Simulation summary

RuRh in P4/mmm, #123 by PET-OMAD-S (machine-learned potential) -> αV/3 (300 K) 8.095 ×10⁻⁶ K⁻¹, Grüneisen parameter at room temperature 2.498, Cp (300 K) 47.76 J/(mol K), entropy at 298.15 K 59.98 J/(mol K)
ordered CuAl0.5In0.5Se2 in I-4, #82 by GGA-PBEsol -> αV/3 (300 K) 6.642 ×10⁻⁶ K⁻¹, Grüneisen parameter at room temperature 0.786, Cp (300 K) 94.16 J/(mol K), entropy at 298.15 K 146.72 J/(mol K)
B2 ScIr in Pm-3m by PET-OMAD-S (machine-learned potential) -> αV/3 (300 K) 8.526 ×10⁻⁶ K⁻¹, Grüneisen parameter at room temperature 1.767, Cp (300 K) 47.08 J/(mol K), entropy at 298.15 K 63.72 J/(mol K)
SrBrCl in F-43m, #216 by PET-OMAD-S (machine-learned potential) -> αV/3 (300 K) 27.47 ×10⁻⁶ K⁻¹, Grüneisen parameter at room temperature 2.069, Cp (300 K) 76.71 J/(mol K), entropy at 298.15 K 131.34 J/(mol K)
chalcopyrite magnesium silicon arsenide (MgSiAs2) by r²SCAN -> αV/3 (300 K) 4.373 ×10⁻⁶ K⁻¹, Grüneisen parameter at room temperature 0.549, Cp (300 K) 88.72 J/(mol K), entropy at 298.15 K 113.08 J/(mol K)
TiVRu2 in P4/mmm, #123 by r²SCAN -> αV/3 (300 K) 7.304 ×10⁻⁶ K⁻¹, Grüneisen parameter at room temperature 1.946, Cp (300 K) 95.72 J/(mol K), entropy at 298.15 K 115.40 J/(mol K)
delafossite AgAlO2 in R-3m by GGA-PBEsol -> αV/3 (300 K) 7.117 ×10⁻⁶ K⁻¹, Grüneisen parameter at room temperature 1.286, Cp (300 K) 74.20 J/(mol K), entropy at 298.15 K 71.16 J/(mol K)
BaFe2P2 in I4/mmm by GGA-PBEsol -> αV/3 (300 K) 8.726 ×10⁻⁶ K⁻¹, Grüneisen parameter at room temperature 1.185, Cp (300 K) 110.40 J/(mol K), entropy at 298.15 K 129.05 J/(mol K)
SnP3 (tin triphosphide) in R-3m, #166 by GGA-PBEsol -> αV/3 (300 K) 10.10 ×10⁻⁶ K⁻¹, Grüneisen parameter at room temperature 0.765, Cp (300 K) 90.24 J/(mol K), entropy at 298.15 K 116.24 J/(mol K)
CuAgHgSiTe4 in I-4 by GGA-PBEsol -> αV/3 (300 K) 7.434 ×10⁻⁶ K⁻¹, Grüneisen parameter at room temperature 0.853, Cp (300 K) 191.92 J/(mol K), entropy at 298.15 K 350.56 J/(mol K)
fluorite-type strontium difluoride (SrF2) by PET-OMAD-S (machine-learned potential) -> αV/3 (300 K) 18.76 ×10⁻⁶ K⁻¹, Grüneisen parameter at room temperature 1.747, Cp (300 K) 70.14 J/(mol K), entropy at 298.15 K 82.71 J/(mol K) [measured: linear thermal expansion coefficient = 18 10⁻⁶/K (fluorite, 300 K), Grüneisen parameter = 1.62 (fluorite, thermal expansion data), heat capacity = 70 J/(mol K) (298 K), standard entropy = 82.13 J/(mol K) (298 K)]
Rh (metallic rhodium) by r²SCAN -> αV/3 (300 K) 8.213 ×10⁻⁶ K⁻¹, Grüneisen parameter at room temperature 2.372, Cp (300 K) 24.83 J/(mol K), entropy at 298.15 K 31.53 J/(mol K) [measured: linear thermal expansion coefficient = 8.3 10⁻⁶/K (fcc, 293 to 373 K), Grüneisen parameter = 2.26 (at normal volume (V/V0 = 1)), heat capacity = 25 J/(mol K) (at STP), standard entropy = 31.8 J/(mol K) (fcc, 298 K)]
Pt (platinum) by r²SCAN -> αV/3 (300 K) 9.169 ×10⁻⁶ K⁻¹, Grüneisen parameter at room temperature 2.750, Cp (300 K) 25.92 J/(mol K), entropy at 298.15 K 42.12 J/(mol K) [measured: linear thermal expansion coefficient = 8.9 10⁻⁶/K (298 K, bulk), Grüneisen parameter = 2.54 (fcc), heat capacity = 25.9 J/(mol K) (298.15 K, evaluated compilation), standard entropy = 41.8 J/(mol K) (fcc, 298 K)]
half-Heusler ScPtSb by r²SCAN -> αV/3 (300 K) 8.662 ×10⁻⁶ K⁻¹, Grüneisen parameter at room temperature 1.766, Cp (300 K) 71.73 J/(mol K), entropy at 298.15 K 103.62 J/(mol K)
Ag3AuIn8 in Pm-3m, #221 by PET-OMAD-S (machine-learned potential) -> αV/3 (300 K) 23.89 ×10⁻⁶ K⁻¹, Grüneisen parameter at room temperature 2.455, Cp (300 K) 309.1 J/(mol K), entropy at 298.15 K 575.0 J/(mol K)
pyrite-type ruthenium diselenide (RuSe2) by r²SCAN -> αV/3 (300 K) 7.517 ×10⁻⁶ K⁻¹, Grüneisen parameter at room temperature 1.577, Cp (300 K) 69.42 J/(mol K), entropy at 298.15 K 81.33 J/(mol K) [measured: linear thermal expansion coefficient = 8.87 10⁻⁶/K (powder, 298 K, X-ray diffraction), heat capacity = 17.265 cal/(mol K) (298 K), standard entropy = 80.8 J/(mol K) (298 K)]